First-principles data

| Formula | Symmetry | Case | Functional | Remark | Top optical phonon [cm⁻¹] | observed |
|---|---|---|---|---|---|---|
| cubic LaZn | Pm-3m, no. 221 | in the unit cell of LuZn | PET-OMAD-S (machine-learned potential) | without LO-TO splitting | 175 | - |
| CsK2OCl | P4/mbm | - | PBEsol | without LO-TO splitting | 270 | - |
| tetragonal Mn3O4 | I4_1/a, no. 88 | - | r2SCAN+U | without LO-TO splitting | 615 | Mn3O4 (tetragonal spinel, I41/amd): highest zone-centre phonon = 660 cm⁻¹ (single crystal, 300 K, Raman scattering) |
| BaSrMgAsP | Cmc21 | - | r2SCAN+rVV10 | without LO-TO splitting | 283 | - |
| orthorhombic Mg3Hf2TiIr3Al3 | Imm2, no. 44 | +0.75% (001) biaxial strain | r2SCAN | without LO-TO splitting | 387 | - |
| orthorhombic CoPtAgCu | Pmm2, no. 25 | - | SevenNet-0 (machine-learned potential) | without LO-TO splitting | 206 | - |
| trigonal RbPtO6Br | P312, no. 149 | - | PBEsol | without LO-TO splitting | 674 | - |
| tetragonal Ag2MgSnS4 | P-42m, no. 111 | - | r2SCAN | without LO-TO splitting | 343 | - |
| C34H20F4O2 | P-1 | at 3 GPa | HSE06+D3(BJ) | without LO-TO splitting | 3288 | - |
| tetragonal VNO | I4_1md, no. 109 | - | PET-OMAD-S (machine-learned potential) | without LO-TO splitting | 799 | - |
| As4Se3 | R-3m | - | rVV10 | without LO-TO splitting | 256 | - |
| tetragonal Ca2MgAsN | P4/mmm, no. 123 | - | SevenNet-l3i5 (machine-learned potential) | without LO-TO splitting | 538 | - |